{"formula": "antifluorite potassium selenide", "xc": "PBE", "volume [Å³ per atom]": 38.7, "lab value": "volume 37.69 Å³/atom (diffraction)"}
{"formula": "Co₈MnY₃", "sg": "R3m", "xc": "r2SCAN", "states at the Fermi level [per eV per atom]": 0.82}
{"formula": "SnCdYb", "sg": "P6̄2m", "xc": "r2SCAN", "permittivity at 633 nm (ε1)": 9.4, "permittivity at 633 nm (ε2)": 33}
{"formula": "Cu₈Sb", "sg": "I4/mmm", "xc": "r2SCAN", "width of hyperbolic range [eV]": 0.00, "mean interband ε2 from 800 to 2500 nm": 43}
{"formula": "Ti2Te3", "sg": "C2/m", "xc": "r2SCAN", "mean Bader charge (Ti) [e]": 1.39, "mean Bader charge (Te) [e]": -0.93}
{"formula": "BaSiN₂", "sg": "I4̄2d", "xc": "HSE06+BSE", "refractive index at 589 nm with excitons": 2.515}
{"formula": "Pt₄NiSc₅", "sg": "P4/mmm", "xc": "r2SCAN", "bulk modulus [GPa]": 143}
{"formula": "Mn₂PbK₃Cl₉", "sg": "P3̄m1", "xc": "r2SCAN+U+rVV10", "electrons per atom (filled shells, K 3p)": 6.0, "band centre from the valence band top (filled shells, K 3p) [eV]": -12.76, "electrons per atom (filled shells, Pb 6s)": 2.0, "band centre from the valence band top (filled shells, Pb 6s) [eV]": -6.07, "electrons per atom (filled shells, Pb 6p)": 1.3, "electrons per atom (filled shells, Mn 3d)": 5.2}
{"formula": "calcium pyrovanadate", "sg": "P1̄", "case": "p-type conduction", "xc": "HSE06+SOC", "remark": "The holes are so heavy that they may hop rather than move in bands, which the calculation assumes", "Seebeck coefficient at 300 K (doping 1e+18 per cm³) [μV/K]": 697, "Seebeck coefficient at 300 K (doping 1e+19 per cm³) [μV/K]": 499, "Seebeck coefficient at 300 K (doping 1e+20 per cm³) [μV/K]": 303, "Seebeck coefficient at 300 K (doping 1e+21 per cm³) [μV/K]": 125}
{"formula": "WTiO₄", "sg": "P2/m", "xc": "r2SCAN+U", "volume [Å³ per atom]": 11.0}
{"formula": "CoRu3Si4", "sg": "Im-3m", "xc": "r2SCAN", "mean energy of a set of vacancies [eV]": 0.05}
{"formula": "AlGaB₂N₄", "sg": "Pm", "case": "+3% (010) biaxial strain", "xc": "r2SCAN-L", "energy relative to the unstrained cell [meV/atom]": 29.50, "mean in-plane stress, positive in tension [GPa]": 18.28}